| formula | space group | theory | volume per atom [A^3/atom] | lab value |
|---|---|---|---|---|
| InOF | Fddd, No. 70 | r²SCAN+rVV10 | 12.5 | volume = 12.48 Å³/atom (diffraction) |